DFT results

* orthorhombic indium vanadate, self-localized electron: r²SCAN trapping energy 0.50 eV, level below conduction band 1.41 eV, distortion energy 0.91 eV, hopping barrier 0.28 eV
* TaMn₄Al₃ (space group P4/mmm): AM05 net magnetic moment 0.76 μB/atom
* Zr₂TiPt₄Sb₄ (space group I4̄2m): r²SCAN highest polar longitudinal frequency 262 cm-1
* Y₃AgSiS₇ (space group P6₃), temp. 600 K: r²SCAN lattice thermal conductivity 0.99 W/(m K), isotopically pure lattice thermal conductivity 1.0 W/(m K), lattice thermal conductivity in 100 nm grains 0.91 W/(m K), lattice thermal diffusivity 0.51 mm²/s, isochoric heat capacity 1.95 MJ/(m³ K), heat capacity weighted anharmonic linewidth percent of frequency 5.3
* KMgBO3 (space group P213): r²SCAN powder d 0.10 pm/V, largest d with pump and harmonic polarised alike 0.14 pm/V, refractive index 1.54, Miller ratio 0.040 pm/V
* Cu₂ZnGeTe₄ (space group I4̄2m): r2SCAN+rVV10 field gradient Vzz (Te) 43.7 ×10²¹ V/m², field gradient's asymmetry (Te) 0.40
* arsenopyrite-type rhodium diantimonide, Se substituting for Sb (Se_Sb), Wyckoff 4e, fractional coordinates (0.16, 0.14, 0.83), defect formation energy minimized over allowed chemical potentials: r2SCAN with HSE06 band edges formation energy with Fermi level in mid gap 0.36 eV
* SrGa₂As₂ (space group P2/m), neutral As vacancy (V_As), arsenic-rich environment, lattice site 2n at (x, y, z) = (0.24, 0.5, 0.02): r²SCAN unrelaxed formation energy 3.62 eV
* triclinic bismuth niobate: HSE06 theoretical least direct gap 3.83 eV, theoretical band gap with spin-orbit coupling 3.66 eV; vs measured: optical gap 3.36 eV (at an unstated temperature, by diffuse reflectance, on a polycrystal)
* ScB₄ (space group P4/mbm): r²SCAN states at the Fermi level 0.11 per eV per atom
* Bi₂(SeO₄)(TeO₃)₂ (space group C2/c): r²SCAN elastic constant (C44) 27.1 GPa, elastic constant (C55) 28.3 GPa, elastic constant (C66) 15.1 GPa, elastic constant (C15) 2.2 GPa, elastic constant (C25) -6.0 GPa, elastic constant (C35) 5.9 GPa
* SrCF (space group C2/m): r²SCAN static dielectric constant 7.3
* ScPt2Ga (space group I-4m2): PBEsol lowest optical phonon at the zone centre (negative if imaginary) 88.64 cm⁻¹, resistivity from phonons at 300 K (in the basal plane) 16.27 μΩ cm, resistivity from phonons at 300 K (along c) 23.73 μΩ cm, electron-phonon coupling constant λ 0.354, electrons' mean free path at 300 K 8.267 nm
* monolayer MoSeTe stacked on monolayer MoₓW₁₋ₓS₂ (x = 0.75): r2SCAN+rVV10 with HSE06 band edges (remark: this method failed a lab check: barrier for holes) hole barrier from the lower sheet into the upper -1.098 eV
* Y₃PSe₂ (space group Immm): r²SCAN permittivity at 633 nm (ε1) -1.0, permittivity at 633 nm (ε2) 2.3
* a-Si₅Se₉₅: r2SCAN+rVV10 (remark: a learned potential made the glass) density 4.10 g/cm³